DFT results

VZrPt2S8 (P3m1); optPBE-vdW; atomic volume 20.5 Å³/atom
In4PBi2Sb (I-4); PET-OMAD-S (machine-learned potential); atomic volume 33.4 Å³/atom
Li8PbO6 (R-3); r2SCAN; atomic volume 9.2 Å³/atom; vs experiment: volume = 9.24 Å³/atom (diffraction)
AgGa2As (Pmm2); r²SCAN+rVV10; atomic volume 20.0 Å³/atom
Ca3VO4 (P2/c); HSE06; atomic volume 12.7 Å³/atom
Au5In (P-62m); HSE06; atomic volume 18.1 Å³/atom
Ba5Ir4VO18 (P1); r2SCAN; atomic volume 15.8 Å³/atom
NaLi2NpCl6 (R3); r²SCAN+U; atomic volume 23.8 Å³/atom
Sr3BaS4 (P4/mmm); PBEsol+D3; atomic volume 27.7 Å³/atom
Fe2ZrGe (Fm-3m); r2SCAN; atomic volume 14.2 Å³/atom
Ga2TeSSe (Cc); HSE06; atomic volume 29.3 Å³/atom
Cr4Rh7Pt (P-1); r2SCAN; atomic volume 13.7 Å³/atom
Gd6WO12 (R-3); r2SCAN; atomic volume 14.1 Å³/atom
YNiB2 (Amm2), at 2 GPa; PBEsol; atomic volume 13.1 Å³/atom
TiMnTe4 (P-3m1), +3% biaxial strain in the (0001) plane; rev-vdW-DF2; atomic volume 26.5 Å³/atom
HgZn2S3 (Cc); r²SCAN+rVV10; atomic volume 21.2 Å³/atom